DFT results

When rhombohedral lanthanum ferrite (at 6 GPa) is calculated with WC, the largest atomic spin magnetic moment is 3.474 μB. In the lab, LaFeO3 (orthorhombic perovskite, Pnma) at ambient pressure shows an ordered moment of 3.9 μB (for Fe). When CaIn₂P₂ [R-3m, no. 166] is calculated with DFT (PBE), the formation energy is -0.61 eV atom⁻¹. When B2 ScRu [Pm-3m] is calculated with PBE+SOC, the electronic DOS in a window of about ±0.2 eV centered on the Fermi energy is 0.981 states/eV per atom. When Ga [Cmce] (+3.6% shear strain between [010] and [001]) is calculated with r2SCAN meta-GGA, the electronic DOS in a window of about ±0.2 eV centered on the Fermi energy is 0.174 states/eV per atom, the average band velocity magnitude at E_F is 8.463 10⁵ m/s, the polarization-averaged intraband plasma energy is 5.569 eV, the directionally averaged resistivity–mean free path product is 20.25 10⁻¹⁶ Ω m², the strain energy E_s is 3.779 meV atom⁻¹ and the shear stress τ is 1.748 GPa. When Mn₄Ni₇Cu₂Ge₃ [R3m, no. 160] is calculated with r2SCAN meta-GGA, the mean atomic volume is 12.0 Å^3/atom. We ran HSE06, on the structure from r2SCAN, of the electrons alone, at long wavelengths on magnesium thiocyanate (Mg(SCN)₂) [C2/m, no. 12] and found that its birefringence Δn calculated with HSE06 is 0.409 and its n (HSE06) is 1.736. We ran DFT (PBE) on Cu₂BaO₂ [C2/c, no. 15] (fixed Cu₂PbO₂ cell) and found that its theoretical direct gap E_g,dir is 0.989 eV. We ran r2SCAN meta-GGA on potassium orthovanadate (K₃VO₄) [I-43m, no. 217] and found that its formation energy is -2.30 eV atom⁻¹. When MgMn3NCl5 [P-1] is calculated with r2SCAN+U+rVV10, the formation energy is -1.42 eV atom⁻¹. When shandite-type Rh₃Sn₂S₂ is calculated with DFT (PBEsol), the formation energy is -0.57 eV atom⁻¹. We ran r2SCAN+rVV10 on Cs₂RbCl₃ [Cmmm, no. 65] and found that its crystallographic density D_x is 3.88 g/cm3, its E_compound − E_competing phases is 7 meV atom⁻¹ and its cohesive energy per atom is 3.37 eV atom⁻¹. We ran HSE06 hybrid DFT on NaCuTe [P4/nmm, no. 129] and found that its magnetization M is 0.00 μB per atom. We ran r2SCAN meta-GGA on RuRhZnSb [P4/nmm] and found that its shear modulus is 67 GPa and its tensile modulus is 181 GPa. When half-Heusler HfPtGe is calculated with DFT (PBEsol), the lattice parameter a is 6.113 Å, the crystallographic density D_x is 12.98 g/cm3, the mean NN distance is 2.647 Å, the d_min(Pt–first shell) is 2.647 Å and the longest Pt bond length in the first coordination shell is 2.647 Å. We ran r2SCAN meta-GGA on LiZr₂N₃ [C2/m, no. 12] (remark: without LO-TO splitting) and found that its maximum zone-center phonon frequency (no LO-TO splitting) is 665 cm-1. When In [I4/mmm] (at 0.5 GPa) is calculated with r2SCAN meta-GGA, the mean atomic volume is 26.0 Å^3/atom. As measured, In (I4/mmm) at ambient pressure has a volume of 25.49 Å³/atom (diffraction). When silver niobate (AgNbO₃) [R3c, no. 161] is calculated with r2SCAN meta-GGA, the mean atomic volume is 12.3 Å^3/atom. When AgNbO3 (Pbcm) is measured, the volume is 12.15 Å³/atom (292 K, diffraction). We ran r2SCAN meta-GGA on W₃NiP₂ [P2₁/m, no. 11] and found that its formation energy is -0.12 eV atom⁻¹. We ran DFT (PBEsol) on Nb2BAs [P63/mmc] and found that its theoretical E_gap is 0.00 eV. We ran GLLB-SC on antifluorite Li2Te [Fm-3m] (+1.2% uniaxial strain along [111]) and found that its average electron effective mass is 0.37 mₑ. When PrNi₂As₂ [I4/mmm, no. 139] is calculated with a learned potential, at 300 K with vibrations, on a structure that the potential relaxed and DFT didn't, the V(300 K) from an ML potential including phonons is 16.59 Å^3/atom. We ran r2SCAN meta-GGA on Y3GaO6 [Cmc21] and found that its crystallographic density D_x is 5.42 g/cm3 and its cohesive energy per atom is 6.67 eV atom⁻¹. When Ca₂BN₂(N₃) [R-3m, no. 166] is calculated with r2SCAN meta-GGA, the high-frequency dielectric constant ε_∞ is 3.23, the lowest Γ-point optical vibrational wavenumber is 41 cm-1 and the highest phonon frequency at Γ with the non-analytical term correction is 2247 cm-1. When NbVO4 [I41md] is calculated with DFT (PBE), the mean atomic volume is 11.1 Å^3/atom.